CoCm$_{2}$(SO$_{4}$)$_{2}$(TeO$_{3}$)$_{2}$ (space group P$\bar{1}$); hybrid DFT (HSE06); calculated smallest direct gap 4.77 eV; calculated band gap in the presence of spin-orbit coupling 4.51 eV
NaErO2 (space group C2/c); DFT (r2SCAN); ΔE(VB1–VB2) 0.00 eV
YAl3 (space group P63/mmc); DFT (r2SCAN); imaginary dielectric function ε$_{2}$ (interband only) at 3 eV 21; imaginary dielectric function ε$_{2}$ (interband only) at 5 eV 7.7
Mn$_{3}$Fe$_{13}$ (space group Amm2); DFT (r2SCAN); volume 12.1 Å³/atom
Ba6ZnAl (space group I4/mmm); DFT (r2SCAN); magnitude of C$_{Q}$(Al) 1.36 MHz; highest nuclear quadrupole resonance frequency of aluminum 0.409 MHz
(01$\bar{1}$1)-oriented Ba$_{3}$SrTa$_{2}$O$_{9}$ surface (space group P$\bar{3}$m1), terminated by half a layer of BaO over Ba; DFT (r2SCAN); E$_{surf}$ 0.89 J/m2
YTaN2O (space group P4mm); WC (remark: doubtful: it relaxed to a cell whose proportions differ from the given one's by over 8%); volume 13.3 Å³/atom
ordered SrMgAg$_{2}$Al$_{1.5}$In$_{0.5}$ (space group Cm); SOGGA; DOS near E$_{F}$ (about ±0.4 eV) 0.414 states/eV per atom; ΔH$_{mix}$ relative to SrMgAg$_{2}$In$_{2}$ (P$\bar{3}$m1) and SrMgAg$_{2}$Al$_{2}$ (P$\bar{3}$m1) 2.512 meV/atom
AgInF$_{4}$ (space group Cmmm); DFT (r2SCAN); effective electron mass in the a direction 0.47 m₀; electron effective mass m$_{e}$* along the c direction 0.47 m₀; m$_{e}$* along b 0.59 m₀
Nb$_{2}$W$_{4}$Mo$_{3}$ (space group P$\bar{3}$m1), point defect W$_{Mo}^{0}$ (next to 8 W), supercell of 36 atoms; DFT (r2SCAN); mean radial displacement of the defect's first coordination shell (positive outward) 0.001 Å; largest displacement magnitude among host-lattice atoms 0.002 Å
La$_{3}$Ni (space group Pnma); r2SCAN with the coupling to phonons; linear specific heat coefficient at the r2SCAN level 16.10 mJ/(mol K²)
CsNa2PS4 (space group I-42m); DFT (r2SCAN); calculated density 2.57 g/cm³; decomposition energy (negative if stable) 17 meV/atom; cohesive energy (E$_{coh}$) 3.35 eV atom⁻¹
ordered Hf$_{0.5}$Zr$_{0.5}$C (space group R$\bar{3}$m); DFT (r2SCAN); ρλ product along the least favorable axis 29.8 ×10⁻¹⁶ Ω m²
KCa$_{7}$InSn$_{6}$Te$_{7}$O$_{42}$ (space group P3), ion: Mn2+; a hybrid's calculation of manganese's light (HSE06 ΔSCF on r2SCAN+U's structure, scaled to measurement); Mn²⁺ photoluminescence (PL) energy 2.52 eV
Zr$_{2}$Co$_{5}$B$_{4}$ (space group Fmmm); DFT (r2SCAN); electronic density of states at the Fermi level N(E$_{F}$) 0.42 per eV per atom
ordered inverse spinel Mg$_{2}$TiO$_{4}$; DFT (r2SCAN); shear modulus 79 GPa; Young's modulus (Y) 203 GPa